Q: What volume of the conventional unit cell has been measured for Li2AuSb (F-43m, Z = 4, Li2EX series)?
A: 267.3 Å³, or 16.71 Å³ per atom.

Q: What volume of the conventional unit cell has been measured for Fe2As (P4/nmm, Z = 2, diffraction)?
A: 78.58 Å³, or 13.10 Å³ per atom.

Task: give the experimental result for TmSnRh (P-62m, 9 atoms per cell, diffraction).
Answer: volume of the conventional unit cell 181.5 Å³, or 20.17 Å³ per atom

Q: What volume of the conventional unit cell has been measured for CsSnI3 (cubic perovskite, Pm-3m, Z = 1, 446 K)?
A: 240.5 Å³, or 48.11 Å³ per atom.

Task: give the experimental result for CdTm2S4 (spinel, Fd-3m, Z = 8).
Answer: volume of the conventional unit cell 1362 Å³, or 24.32 Å³ per atom

Task: give the experimental result for Mg3MnNi2 (Fd-3m, 96 atoms per cell, X-ray powder diffraction).
Answer: volume of the conventional unit cell 1515 Å³, or 15.78 Å³ per atom

Task: give the experimental result for Al7Cu2Fe (tetragonal, β(FeCu), P4/mnc, 40 atoms per cell).
Answer: volume of the conventional unit cell 597.3 Å³, or 14.93 Å³ per atom

Task: give the experimental result for ZnCO3 (calcite type, R-3c, hexagonal axes, 30 atoms per cell).
Answer: volume of the conventional unit cell 281.6 Å³, or 9.39 Å³ per atom

Task: give the experimental result for BHO2 (Pnma, 48 atoms per cell, diffraction).
Answer: volume of the conventional unit cell 488 Å³, or 10.17 Å³ per atom

Task: give the experimental result for Rb2PtF6 (trigonal, P-3m1, 9 atoms per cell).
Answer: volume of the conventional unit cell 148.6 Å³, or 16.51 Å³ per atom

Task: give the experimental result for CoCr2O4 (spinel, Fd-3m, 56 atoms per cell).
Answer: volume of the conventional unit cell 575.9 Å³, or 10.28 Å³ per atom

Q: What volume of the conventional unit cell has been measured for BH4C6SeN2Cl3 (C2/m, 68 atoms per cell, 296 K, diffraction)?
A: 981.2 Å³, or 14.43 Å³ per atom.

Task: give the experimental result for Ca2Co12As7 (P-6, 21 atoms per cell, X-ray diffraction).
Answer: volume of the conventional unit cell 287 Å³, or 13.67 Å³ per atom

Task: give the experimental result for SbAsO5 (P212121, Z = 4, diffraction).
Answer: volume of the conventional unit cell 393.2 Å³, or 14.04 Å³ per atom

Task: give the experimental result for HoAs (NaCl type, Fm-3m, Z = 4).
Answer: volume of the conventional unit cell 192.2 Å³, or 24.02 Å³ per atom

Q: What volume of the conventional unit cell has been measured for Ir (fcc, Fm-3m, 4 atoms per cell, 298 K)?
A: 56.6 Å³, or 14.15 Å³ per atom.

Task: give the experimental result for K2NaH10IO10 (P-1, 48 atoms per cell, diffraction).
Answer: volume of the conventional unit cell 498.6 Å³, or 10.39 Å³ per atom

Task: give the experimental result for H3C2S2O (P-1, 32 atoms per cell, 123 K, diffraction).
Answer: volume of the conventional unit cell 420.7 Å³, or 13.15 Å³ per atom

Q: What volume of the conventional unit cell has been measured for Mn2SiO4 (Pnma, 28 atoms per cell, neutron powder diffraction)?
A: 324.8 Å³, or 11.60 Å³ per atom.

Q: What volume of the conventional unit cell has been measured for BaGa4 (I4/mmm, Z = 2, diffraction)?
A: 224.8 Å³, or 22.48 Å³ per atom.

Task: give the experimental result for MoO2 (P21/c, 12 atoms per cell, diffraction).
Answer: volume of the conventional unit cell 130 Å³, or 10.83 Å³ per atom

Task: give the experimental result for NH3 (cubic, P213, Z = 4, 77 K).
Answer: volume of the conventional unit cell 131.4 Å³, or 8.21 Å³ per atom

Task: give the experimental result for C5H5NO (P21/c, Z = 4, 150 K, diffraction).
Answer: volume of the conventional unit cell 476.6 Å³, or 9.93 Å³ per atom

Task: give the experimental result for NaCl (halite, Fm-3m, 8 atoms per cell, X-ray powder diffraction).
Answer: volume of the conventional unit cell 177.5 Å³, or 22.19 Å³ per atom

Task: give the experimental result for Ag5BiO4 (P21/c, 40 atoms per cell, diffraction).
Answer: volume of the conventional unit cell 655 Å³, or 16.38 Å³ per atom

Q: What volume of the conventional unit cell has been measured for LiMg4V3O12 (I-42d, 80 atoms per cell, diffraction)?
A: 893.8 Å³, or 11.17 Å³ per atom.

Q: What volume of the conventional unit cell has been measured for CaNi2As2 (I4/mmm, 10 atoms per cell)?
A: 162.6 Å³, or 16.26 Å³ per atom.

Task: give the experimental result for GdC2 (CaC2 type, tetragonal, I4/mmm, 6 atoms per cell).
Answer: volume of the conventional unit cell 86.37 Å³, or 14.39 Å³ per atom

Task: give the experimental result for C11H19NO4 (P1, 35 atoms per cell, 293 K, diffraction).
Answer: volume of the conventional unit cell 317.8 Å³, or 9.08 Å³ per atom

Q: What volume of the conventional unit cell has been measured for Li2HIO (Pnma, Z = 4, diffraction)?
A: 382.4 Å³, or 19.12 Å³ per atom.

Task: give the experimental result for Ca(H2O)6I2 (P321, Z = 1).
Answer: volume of the conventional unit cell 259.7 Å³, or 12.37 Å³ per atom

Q: What volume of the conventional unit cell has been measured for NdS (NaCl type, Fm-3m, Z = 4, 298 K)?
A: 184.1 Å³, or 23.02 Å³ per atom.